r2SCAN+rVV10 shifted to the HSE06 gap gives monoclinic Rb2PuS3 (C2/m, #12) a calculated optical absorption onset relative to Eg of 0.13 eV, a photon energy at which the direct absorption coefficient reaches 10 μm⁻¹ of 1.90 eV, an α_dir(589 nm) of 10 per μm and a η_max of an ideal 0.5 μm thick solar cell (direct transitions only) of 25.7 %. r²SCAN gives tetragonal BaLa5S8 (I-4, #82) a 11 component of the elastic stiffness tensor in Voigt notation of 119 GPa, a 12 component of the elastic stiffness tensor in Voigt notation of 46.5 GPa, a 13 component of the elastic stiffness tensor in Voigt notation of 43.8 GPa, a 33 component of the elastic stiffness tensor in Voigt notation of 122 GPa, a 44 component of the elastic stiffness tensor in Voigt notation of 29.7 GPa and a 66 component of the elastic stiffness tensor in Voigt notation of 22.0 GPa. GGA-PBEsol gives tetragonal K2CdSnO4 (I-4, #82) (remark: without LO-TO splitting) a highest Γ-point phonon frequency of 645 cm⁻¹. r²SCAN gives tetragonal La5NiAg4 (P4/mmm, #123) a 450 nm reflectance of 44 %, a 550 nm reflectance of 53 %, a 633 nm reflectance of 52 % and a 650 nm reflectance of 53 %. GGA-PBEsol gives Pd2TeSeS2 (P21) (2 + 2 superlattice) an electron effective mass m* of 0.53 m0. r²SCAN gives rhombohedral CoSn (R-3m, #166) a bulk modulus K of 51 GPa. r²SCAN gives tetragonal CrMn3 (P4/mmm, #123) a logarithmic volume derivative of the magnetic moment of 0.67 and a modulus of hydrostatic compression of 82.4 GPa. r2SCAN+rVV10 gives Rb2Se (111) on top of In6WO12 (0001) an interface separation energy of 0.353 J/m^2, a shortest distance across the interface of 2.90 angstrom and a dipole potential step across the interface of -1.66 eV. r²SCAN predicts that PdGeF6 (R-3) has a magnetic moment per atom of 0.0 Bohr magnetons per atom. r²SCAN predicts that monoclinic CoNiSn2 (P2/m, #10) has a nearest-neighbour Co–Ni distance of 2.61 angstrom, a nearest-neighbour Co–Sn distance of 2.61 angstrom and a dNN(Ni–Ni) of 2.61 angstrom. HISS+SOC gives a two-dimensional crystal of rhombohedral HfSeHBr (R3m, #160) (number of layers: 3) (remark: doubtful) a surface IP of 6.8 eV. r2SCAN+SOC gives holes in GeRuS (Pmn21) (remark: The undoped crystal's own electrons and holes change the coefficient by 10 μV/K or more up to 10¹⁸ per cm³ at 600 K and up to 10¹⁹ at 900 K, and the second set's often at heavier doping and lower temperature too. Those values, of which some even have their sign reversed, hang on the gap, and on giving electrons and holes the same relaxation time. r2SCAN usually makes a gap too narrow. HSE06 gives these bands a gap of 1.34 eV) a S (600 K, doping 1e+18 cm⁻³) of 591 μV K⁻¹, a S (600 K, doping 1e+19 cm⁻³) of 473 μV K⁻¹, a S (600 K, doping 1e+20 cm⁻³) of 282 μV K⁻¹ and a S (600 K, doping 1e+21 cm⁻³) of 117 μV K⁻¹. r²SCAN predicts that BaRhIn (Pnma) has a real part ε1 of the complex permittivity for 633 nm light of -4.4 and an ε″(633 nm) of 21. r2SCAN+rVV10 gives rhombohedral ordered KI0.5Br0.5 (R-3m, #166) (remark: without LO-TO splitting) a highest Γ-point phonon frequency of 142 cm⁻¹. r²SCAN gives Cu2CdSiTe2Se2 (C2) a D_calc of 5.63 g cm⁻³, an energy above the convex hull of competing phases of 28 meV/atom and an atomization energy per atom of 3.23 eV/atom. r²SCAN gives monoclinic SrYCuS3 (P2_1/m, #11) an energy separation ΔE to the next valence band of 0.17 eV. r²SCAN gives rhombohedral La2Pd6As (R-3m, #166) a La 5d projected DOS at the Fermi level (states/eV per La atom) of 0.61, a La 4f projected DOS at the Fermi level (states/eV per La atom) of 0.071, a Pd 4d projected DOS at the Fermi level (states/eV per Pd atom) of 0.34, an As 4s projected DOS at the Fermi level (states/eV per As atom) of 0.096 and an As 4p projected DOS at the Fermi level (states/eV per As atom) of 0.62. SevenNet-0 (machine-learned potential) gives VFe2B4 (Immm) a VRH shear modulus G of 90.91 GPa, a Hill-averaged Young's modulus of 244.2 GPa, a Poisson's ratio (Hill) of 0.343, a speed of sound (longitudinal, polycrystalline) of 7.859 km s⁻¹, a S-wave velocity of the polycrystalline material of 3.841 km s⁻¹ and a Debye temperature (elastic) of 644.3 K. r²SCAN predicts that monoclinic YCuP2S6 (P2_1, #4) has a D_calc of 3.00 g cm⁻³, an energy above the convex hull of competing phases of 14 meV/atom and an atomization energy per atom of 4.09 eV/atom. Experiment gives ZnTe (F-43m) a volume of 28.08 Å³/atom (diffraction). PBEsol+D3 gives ZnTe (P63mc) (started as P63mc (form 2)) an atomic volume of 27 Å3/atom. LDA predicts that trigonal SrFe2Sb2 (P-3m1, #164) (constrained to the SrMn2Sb2 lattice) has a magnetic moment per atom of 0.8 Bohr magnetons per atom. r²SCAN predicts that cubic HfFeRuSn (F-43m, #216) (T/K = 300) has a 50% thermal conductivity accumulation frequency at 100 nm grain size of 106 cm⁻¹ and a 90% thermal conductivity accumulation frequency at 100 nm grain size of 175 cm⁻¹. r²SCAN gives monoclinic La3Au5Si2 (C2/m, #12) (spin-unpolarized) an atomic volume of 23 Å3/atom. r2SCAN+U+rVV10 gives monoclinic NaMnCl4 (C2/c, #15) a ΔEf of -1.5 eV/atom. HSE predicts that RbLiO2 (C2/m) has a calculated Eg of 4.5 eV. r²SCAN gives the (10-1) surface plane of monoclinic MnIr5 (P2/m, #10) (terminated by a half layer of Mn, with Ir beneath) an outward relaxation of surface Mn atoms relative to the slab center of -0.12 angstrom. r2SCAN with HSE06 band edges predicts that a phosphorus antisite on the aluminum site (PAl) in orthorhombic Ca3AlP3 (Pnma, #62) (at the chemical potential limit most favorable to the defect) has an E_form at the VBM (q = +2) of 0.57 eV, an E_form at the VBM (q = +1) of 1.09 eV, an E_form at the VBM (q = 0) of 1.82 eV, an E_form at the VBM (q = -1) of 3.18 eV and an E_form at the VBM (q = -2) of 4.58 eV. HSE06+SOC predicts that free holes in tetragonal ZrTi2Pt4Sb4 (I-42m, #121) has a maximum PF/τ at room temperature of 18 ×10¹⁰ W/(m K² s), a maximum PF/τ at 600 K of 41 ×10¹⁰ W/(m K² s) and a maximum PF/τ at 900 K of 55 ×10¹⁰ W/(m K² s). r²SCAN predicts that the (11-20) surface plane of rhombohedral Ga4BP4Sb (R3m, #160) (5.7 Å thick) has a mean nearest-neighbour (NN) spacing of 2.242 angstrom, a separation of the film's two opposite outermost atomic planes of 4.660 angstrom and a separation of the closest pair of atoms of 1.772 angstrom. r²SCAN gives tetragonal La2Rh3ZnP4 (P-4m2, #115) a mean ε2 over 800–2500 nm (interband only, no Drude term) of 23. When MoO2 (P21/c) is measured, the formation enthalpy is -588.7 kJ/mol (298 K). BLYP predicts that cubic molybdenum dioxide (Fm-3m, #225) (remark: doubtful: it includes the strain energy of another functional's geometry) has a ΔEf of -1.8 eV/atom. HSE predicts that rhombohedral ScCa2BiO6 (R3, #146) (under +3.38% shear between [0001] and [11-20]) has a calculated Eg of 3.8 eV.